Computed values

Compound; Symmetry; System; Functional; Mean atomic volume [Å^3/atom]; experimental value
La4Ga2Sn5; P2/m; -; r2SCAN; 28.6; -
hafnium diarsenide (HfAs2); Pnma, no. 62; -; r2SCAN; 18.8; -
zirconium dodecaboride (ZrB12); Fm-3m, no. 225; -; LDA; 7.5; volume 7.81 Å³/atom (140 K, diffraction)
Fe1 I1 O6 Rb1; P312, no. 149; -; r2SCAN; 15.7; -
Zr3Pd4P4 (zirconium palladium phosphide); I-42m, no. 121; -; HSE06; 17.2; -
C2 Si1 Ti1; P-4m2, no. 115; -1% uniaxial strain along [110]; PET-MAD-S 1.6 (machine-learned potential); 11.7; -
Pd3Se2; R32; -; SCAN+rVV10; 18.4; -
Ru2ZnB (ruthenium zinc boride); Cmcm, no. 63; -; r2SCAN; 11.8; -
NH4ZnF3; P-4m2; -; r2SCAN+rVV10; 7.6; -
Hf0.625Zr0.375O2; P2_1/c, no. 14; configurationally random alloy; r2SCAN; 11.6; -
As3 Sb1 Se2 Te4; Pm, no. 6; -; HSE06+D3; 27.2; -
BaSCl; C2/m; -; PBEsol; 28.2; -